Formula & Symmetry & System & Theory & Remark & Result & observed \\
\hline
cubic NiTi$_{3}$N$_{4}$ & Pm$\bar{3}$m, no. 221 & - & r2SCAN meta-GGA & - & density 5.77 g/cm³; cohesive energy E$_{c}$ 6.20 eV/atom; total DOS at the Fermi energy 0.23 per eV per atom & - \\
hexagonal YPd$_{2}$Al$_{3}$ & P6/mmm, no. 191 & - & isotropic Eliashberg theory in PBEsol & - & T$_{c}$ (isotropic Migdal–Eliashberg) 0.4 K & - \\
tetragonal CaRu$_{2}$P$_{2}$ & I4/mmm, no. 139 & - & DFT-LDA & - & average DOS within approximately ±0.2 eV of the Fermi level 0.282 states/eV per atom & - \\
monoclinic Al$_{3}$SbSe$_{4}$ & C2/m, no. 12 & - & DD-r²SCANH with spin-orbit coupling & - & E$_{g}$^dir − E$_{g}$ (DD-r2SCANH) 0.60 eV & - \\
michenerite (BiPdTe) & - & - & r2SCAN meta-GGA & - & density 9.68 g/cm³; formation energy with respect to competing phases -29 meV atom⁻¹; cohesive energy E$_{c}$ 3.23 eV/atom; total DOS at the Fermi energy 0.46 per eV per atom & density = 10 g/cm³ (michenerite) \\
orthorhombic Co$_{2}$NiBe$_{2}$B & Cmcm, no. 63 & - & r2SCAN meta-GGA & - & formation energy -0.29 eV/atom & - \\
tetragonal Pb$_{2}$FeNbO$_{6}$ & P4/mmm, no. 123 & (001)-plane biaxial strain: +1.6% & SCAN & - & average DOS within approximately ±0.2 eV of the Fermi level 0.092 states/eV per atom; spin polarisation of the electronic states near the Fermi level -55.23 %; maximum local spin moment 4.135 Bohr magnetons & unstrained PbFe0.5Nb0.5O3 (alloy, rhombohedral perovskite, R3): ordered moment = 2.55 μB (polycrystal, for Fe, 4.2 K, neutron diffraction) \\
tetragonal NaBi$_{2}$O$_{2}$Cl$_{3}$ & I4/mmm, no. 139 & - & r2SCAN meta-GGA & - & net magnetization 0.00 μ_B/atom & - \\
Ag3AuSe2 & I4132 & - & r²SCAN+rVV10 & - & formation energy -0.13 eV/atom & formation enthalpy = -77 kJ/mol (at 298 K, by galvanic cell measurements) \\
HgMnF6 & R-3 & - & r²SCAN+U & - & density 5.78 g/cm³; formation energy with respect to competing phases -75 meV atom⁻¹ & - \\
rhombohedral Th$_{3}$SbN$_{3}$F$_{3}$ & R3m, no. 160 & - & r²SCAN+rVV10 & - & density 8.64 g/cm³; formation energy with respect to competing phases 42 meV atom⁻¹; cohesive energy E$_{c}$ 6.71 eV/atom & - \\
MnKO2 & P2_1/m & - & r²SCAN+rVV10 & - & density 3.92 g/cm³; cohesive energy E$_{c}$ 4.55 eV/atom & - \\
hexagonal Lu$_{3}$Pd$_{3}$Bi$_{2}$As & P$\bar{6}$2m, no. 189 & - & a learned potential, Reuss's bound at 300 K, on a structure that the potential relaxed and DFT didn't & - & bulk modulus in the Reuss approximation at 300 K computed with a machine-learned force field 93.6 GPa & - \\
Hg2ZnS3 & P3m1 & - & SevenNet-0 (machine-learned potential) & - & lowest zone-center optical phonon frequency (negative if imaginary) 24.30 1/cm & - \\
hexagonal TiMoSn & P6$_{3}$/mmc, no. 194 & - & r2SCAN meta-GGA & - & average volume per atom 17.9 Å^3/atom & - \\
CsGaTe2 & C2/c & -3% biaxial strain in the (010) plane, other dimensions held & DFT (PBEsol) & doubtful & hole eff. mass (directional harmonic avg.) 0.660 m_0 & - \\